r2SCAN predicts that GdAgGe in P-62m has an average volume per atom of 21.1 Å3/atom. Experiment gives GdAgGe (P-62m) a volume of 20.92 Å³/atom (diffraction).
r2SCAN predicts that SrFeNiAs₂ in I-4m2 has a K0 of 69 GPa.
B3LYP predicts that rhombohedral cesium germanium chloride in R3m (remark: it relaxed far from the starting structure) has a formation energy per atom of -1.48 eV atom⁻¹.
HSE06 gives a Ge-on-Sn substitution in Pd₅SnP in P4/mmm (1 in 4) a DOS within ~0.4 eV of EF of 0.318 states/eV per atom.
r2SCAN gives Y₂MgRh₅Ge₂ in P4/mbm a (ρλ)_max (worst transport axis) of 56.5 ×10⁻¹⁶ Ω m².
r2SCAN and r2SCAN+rVV10 gives Ba₂La₂Se₅ in Cmce a total (electronic + ionic) dielectric constant of 17.2.
r2SCAN+rVV10 predicts that Na₃Ca₂EuBiSb₂ in Amm2 has an average net Bader charge per Na atom of 0.77 e, an average net Bader charge per Ca atom of 1.41 e, an average net Bader charge per Eu atom of 1.25 e, an average net Bader charge per Bi atom of -2.12 e and an average net Bader charge per Sb atom of -2.12 e.
r2SCAN + spin-orbit coupling predicts that electrons as charge carriers in CaSeF₆ in R-3 has a Seebeck coefficient S at T = 600 K and doping concentration 1e+18 cm⁻³ of -797 uV/K, a Seebeck coefficient S at T = 600 K and doping concentration 1e+19 cm⁻³ of -599 uV/K, a Seebeck coefficient S at T = 600 K and doping concentration 1e+20 cm⁻³ of -401 uV/K and a Seebeck coefficient S at T = 600 K and doping concentration 1e+21 cm⁻³ of -205 uV/K.
r2SCAN+rVV10 predicts that a CuInSe₂ (101) [I-42d]/Ba₂ZrS₄ (110) [I4/mmm] stack has an ideal work of separation (W_sep) of 0.66 J m⁻², a shortest nearest-neighbor distance across the interface of 2.48 Å and a dipole-induced potential shift at the interface of 0.46 eV.
r2SCAN + spin-orbit coupling gives AuInSnS₃ in Cmcm (remark: The undoped crystal's own electrons and holes change the coefficient by 10 μV/K or more up to 10¹⁸ per cm³ at 900 K, and the second set's often at heavier doping and lower temperature too. Those values hang on the gap, and on giving electrons and holes the same relaxation time. r2SCAN usually makes a gap too narrow. HSE06 gives these bands a gap of 1.26 eV) an undoped thermopower S at 600 K with relaxation time inversely proportional to the DOS of 301 uV/K and an undoped thermopower S at 900 K with relaxation time inversely proportional to the DOS of 220 uV/K.
HSE06 predicts that α-gadolinium metaborate has a computed energy gap of 7.27 eV.
r2SCAN predicts that ScTiCoIr in F-43m has a Re(ε) at 633 nm of 14 and an Im(ε) at 633 nm of 22.
r2SCAN gives (SiO₂)₀.₅₅₉(GeO₂)₀.₃₂₄(Al₂O₃)₀.₁₁₇ glass (remark: a learned potential made the glass) a static relative permittivity of 4.94.
r2SCAN gives Pt5Sn in C2/m an unscreened free-carrier plasma energy ħω_p of 4.27 eV, a lowest unscreened intraband plasma energy over electric-field directions of 4.12 eV, a lowest plasmon energy of 23.26 eV, a Q_LSP (−ε′/ε″) at 633 nm of 0.43, a fraction of incident sunlight absorbed by an opaque specimen of 33 % and a light transmittance τv of a 10 nm layer of 20 %.
r2SCAN predicts that La2NiPd3Sb4 in P-4m2 has a computed fundamental gap including spin–orbit effects of 0.00 eV.
r2SCAN gives Sr₂Cu(AsO₄)₂ (310) in C2/m (3 O termination above O) a computed surface electronic gap of 1.21 eV.
r2SCAN gives Sc₃RhCo₂ in I4/mmm a magnetization M of 0.12 μB per atom.
r2SCAN+rVV10 predicts that RbPd₂Cl₈ in C2/m has a formation energy per atom of -0.92 eV atom⁻¹.
LDA gives ZrSi₂C₃ in Imm2 (remark: doubtful: it includes the strain energy of another functional's geometry) a formation energy per atom of -0.04 eV atom⁻¹.
r2SCAN+rVV10 gives RbKZn₂Br₆ in C2/c an average Bader volume per Rb atom of 29.6 Å³, an average Bader volume per K atom of 22.6 Å³, an average Bader volume per Zn atom of 13.7 Å³ and an average Bader volume per Br atom of 41.0 Å³.
r2SCAN gives YNi₃Si₂ in P6/mmm a G of 84.2 GPa, an elastic modulus of 216 GPa, a ν of 0.28, a ρ of 6.48 g/cc and a bulk modulus of 163 GPa.
optB86b-vdW predicts that NiSn in P6₃/mmc (on the lattice of AuSn) has a DOS within ~0.2 eV of EF of 0.840 states/eV per atom, an average band velocity magnitude at EF of 4.940 10⁵ m/s and a maximum atom-resolved spin moment of 0.000 μB.
PBEsol predicts that YPd₂Al in P6₃/mmc (at 9 GPa) has a frequency of the lowest Γ-point optical mode (negative values denote imaginary frequencies) of 84.65 cm^-1.
r2SCAN predicts that a randomly mixed alloy of Sr₀.₁Ba₀.₉WO₄ in I4₁/a has an average volume per atom of 16.6 Å3/atom.